First-principles data

cubic tantalum aluminum carbide (Ta3AlC) (space group No. 221) by SevenNet-l3i5 (machine-learned potential) → lowest zone-center optical phonon frequency (negative if imaginary) 84.22 cm-1
NiAs-type SnCu (space group No. 194), -4.5% uniaxial strain along [0001] by PET-OMat-S (machine-learned potential) → lowest zone-center optical phonon frequency (negative if imaginary) 75.13 cm-1
alpha-Ti by PBEsol → lowest zone-center optical phonon frequency (negative if imaginary) 127.8 cm-1, ρab (phonon-limited, 300 K) 52.70 μΩ·cm, phonon-limited resistivity along the c axis at 300 K 50.58 μΩ·cm, electron-phonon mass enhancement parameter λ 0.651, 300 K electron mean free path 2.528 nm [measured: resistivity 45.35 μΩ cm (single crystal, in the basal plane, 273 K), resistivity 48 μΩ cm (hexagonal, single crystal, along c, 298 K), electron–phonon coupling constant 0.38 (empirical, from tunnelling, Tc and specific heat)]
Ge3Si (space group R-3m), +1.5% biaxial strain in the (0001) plane by PET-MAD-S 1.6 (machine-learned potential) → lowest zone-center optical phonon frequency (negative if imaginary) 53.60 cm-1
trigonal intermetallic TiAgIn2 (space group No. 156) by MACE-MPA-0 (machine-learned potential) → lowest zone-center optical phonon frequency (negative if imaginary) 27.77 cm-1
tetragonal intermetallic MoCoNiCu (space group No. 119) by EAM (force field) → lowest zone-center optical phonon frequency (negative if imaginary) 139.4 cm-1
LaP (space group P63/mmc) by PBEsol → lowest zone-center optical phonon frequency (negative if imaginary) 44.00 cm-1
cubic Ca3NSb (space group No. 221), -1% biaxial strain in the (111) plane by PBEsol → lowest zone-center optical phonon frequency (negative if imaginary) 104.8 cm-1, average lattice thermal conductivity at 300 K 6.589 W/m·K, basal-plane (⊥ c) lattice thermal conductivity at T = 300 K 6.708 W/m·K, c-axis lattice thermal conductivity at 300 K 6.350 W/m·K, mean κ_lat of the monoisotopic crystal at T = 300 K 6.711 W/m·K
tetragonal ordered Ga0.25Al0.75N (space group No. 115), at 5 GPa by PBEsol → lowest zone-center optical phonon frequency (negative if imaginary) 182.7 cm-1, average electronic part of the relative permittivity 4.837, n∞ (orientational average) 2.199, birefringence (ne − no) 0.000
trigonal beryllium mercury sulfide (BeHgS2) (space group No. 156) by PET-MAD-S 1.6 (machine-learned potential) → lowest zone-center optical phonon frequency (negative if imaginary) 58.67 cm-1, average lattice thermal conductivity at 300 K 3.783 W/m·K, basal-plane (⊥ c) lattice thermal conductivity at T = 300 K 4.009 W/m·K, c-axis lattice thermal conductivity at 300 K 3.332 W/m·K, mean κ_lat of the monoisotopic crystal at T = 300 K 3.802 W/m·K
wurtzite ZnS (space group P63mc) by PBEsol → lowest zone-center optical phonon frequency (negative if imaginary) 68.76 cm-1, average lattice thermal conductivity at 300 K 42.08 W/m·K, basal-plane (⊥ c) lattice thermal conductivity at T = 300 K 41.88 W/m·K, c-axis lattice thermal conductivity at 300 K 42.49 W/m·K, mean κ_lat of the monoisotopic crystal at T = 300 K 48.08 W/m·K [measured: ZnS (sphalerite, F-43m): thermal conductivity 26.6 W/(m K); ZnS (wurtzite, P63mc): thermal conductivity 27 W/(m K) (in the basal plane); ZnS (zincblende, F-43m): thermal conductivity 26.4 W/(m K) (273 K, mineral)]
tetragonal intermetallic ZrTaAl2 (space group No. 123) by LDA → lowest zone-center optical phonon frequency (negative if imaginary) 104.3 cm-1